Computed values

RbK2P(1 1 0) surface (space group Fm-3m, #225), film 8.4 angstroms in thickness / r2SCAN+SOC / conduction band minimum below the vacuum level: 2.18 eV
SrGaGeH(10-10) surface (space group P3m1, #156), Sr-terminated, with Ge beneath, from the bulk band edges / r²SCAN / conduction band minimum below the vacuum level: 1.31 eV
C12H16CaK2N12O16(1 1 -1) surface (space group C2/m, #12), H-terminated, with O beneath, from the bulk band edges / r2SCAN+rVV10 / conduction band minimum below the vacuum level: 1.75 eV
RbAg2Cl3, (010) film, about 8 Å thick (on the ordered crystal's own axes) / HSE06 / conduction band minimum below the vacuum level: 2.93 eV
Sr2CuInO3S(1 0 0) surface (space group P4/nmm, #129), Sr2CuInO3S-terminated, with Sr2CuInO3S beneath, from the bulk band edges / r²SCAN / conduction band minimum below the vacuum level: 2.19 eV
phase II cesium nitrate(10-10) surface, O-terminated, with O, O and 2 N beneath, from the bulk band edges / r²SCAN / conduction band minimum below the vacuum level: 2.35 eV
RbSbBrF3(0 0 1) surface (space group P-1, #2), Br-terminated, with Sb beneath, from the bulk band edges / HSE06 / conduction band minimum below the vacuum level: 2.44 eV
Ca2MnO4 (dicalcium manganate) (space group I4_1/acd, #142), (1 0 1) facet, O-terminated, with CaO and Mn beneath, from the bulk band edges / HSE06 / conduction band minimum below the vacuum level: 4.04 eV
Cs3AlTe3 (space group P21/c), (010) surface, ending in Cs over Te, from the bulk band edges / HSE06 / conduction band minimum below the vacuum level: 1.30 eV
Cd2ZnO3 (space group Imm2), (110) surface, ending in half a plane of Cd over O, from the bulk band edges / HSE06 / conduction band minimum below the vacuum level: 4.57 eV
CaCu2O4(0 0 1) surface (space group Pmna, #53), terminated by half a layer of O, with Cu beneath, from the bulk band edges / HSE06 / conduction band minimum below the vacuum level: 5.57 eV
CaAgPO4(0 0 1) surface (space group Cmcm, #63), terminated by half a layer of Ca, with O beneath, from the bulk band edges / r²SCAN / conduction band minimum below the vacuum level: 1.89 eV
ilmenite-type calcium stannate(10-14) surface, O-terminated, with 2 O beneath, from the bulk band edges / HSE06 / conduction band minimum below the vacuum level: 3.04 eV
RbK2PdF5(1 1 0) surface (space group P4/mbm, #127), terminated by half a layer of Rb2F2, with K beneath, from the bulk band edges / r²SCAN / conduction band minimum below the vacuum level: 2.83 eV
AgBS2(1 0 3) surface (space group I-42d, #122), terminated by half a layer of S, with Ag beneath, from the bulk band edges / HSE06 / conduction band minimum below the vacuum level: 3.44 eV
CaNiP2O7(1 0 1) surface (space group P-1, #2), terminated by 2 O, with Ni beneath, from the bulk band edges / HSE06 / conduction band minimum below the vacuum level: 3.09 eV
zinc-blende gallium nitride(1 1 0) surface (space group F-43m, #216), GaN-terminated, with GaN beneath, from the bulk band edges / r²SCAN / conduction band minimum below the vacuum level: 3.92 eV; vs measured: GaN (wurtzite, P63mc): surface electron affinity = 4.1 eV (298 K)
orthorhombic yttrium fluoride(1 0 1) surface, F-terminated, with F beneath, from the bulk band edges / r²SCAN / conduction band minimum below the vacuum level: 1.05 eV
Cu4SnP10(01-12) surface (space group R3m, #160), terminated by half a layer of CuP2, with Cu2P2 beneath, from the bulk band edges / HSE06 / conduction band minimum below the vacuum level: 4.78 eV
PbO (lead(II) oxide) (space group P2_12_12_1, #19), (1 0 0) facet, film 7.9 angstroms in thickness / HSE06 / conduction band minimum below the vacuum level: 2.52 eV
SrPdO3(1 1 0) surface (space group C222_1, #20), Sr-terminated, with O beneath, from the bulk band edges / r²SCAN / conduction band minimum below the vacuum level: 3.82 eV
EuGeS3(0 0 1) surface (space group P-1, #2), terminated by 3 S, with Eu beneath, from the bulk band edges / r2SCAN+rVV10 / conduction band minimum below the vacuum level: 3.53 eV
ordered In0.6Al0.4Sb(1 0 0) surface (space group Imm2, #44), film 9.0 angstroms in thickness / TASK / conduction band minimum below the vacuum level: 3.40 eV
cubic diamond (carbon), (1 0 0) facet, C-terminated, with C beneath, from the bulk band edges / HSE06 / conduction band minimum below the vacuum level: 1.20 eV; vs measured: surface electron affinity = 0.5 eV ((100) face, photoemission)
Cu2In2Se3S(2 0 -1) surface (space group C2, #5), Cu-terminated, with S beneath, from the bulk band edges / HSE06 / conduction band minimum below the vacuum level: 4.88 eV
AuAlS2(10-11) surface (space group P6_3/mmc, #194), terminated by half a layer of Al, with S beneath, from the bulk band edges / r²SCAN / conduction band minimum below the vacuum level: 4.03 eV
beta-tellurium dioxide(0 0 1) surface, terminated by half a layer of Te, with half a layer of O, half a layer of O, half a layer of Te and Te beneath, from the bulk band edges / r2SCAN+rVV10 / conduction band minimum below the vacuum level: 2.31 eV
BaAu2P4(0 0 1) surface (space group Fddd, #70), terminated by half a layer of Ba, with 2 P beneath, from the bulk band edges / r²SCAN / conduction band minimum below the vacuum level: 1.91 eV
MgHg2Se3(0 1 0) surface (space group Imm2, #44), HgSe-terminated, with MgSe beneath, from the bulk band edges / HSE06 / conduction band minimum below the vacuum level: 5.37 eV
SrNb8O14(1 1 0) surface (space group Pbam, #55), Sr2O2-terminated, with Nb beneath, from the bulk band edges / HSE06 / conduction band minimum below the vacuum level: 2.80 eV
Ba6Mn5O16(0 0 1) surface (space group Cmce, #64), terminated by half a layer of O, with Mn beneath, from the bulk band edges / HSE06 / conduction band minimum below the vacuum level: 2.92 eV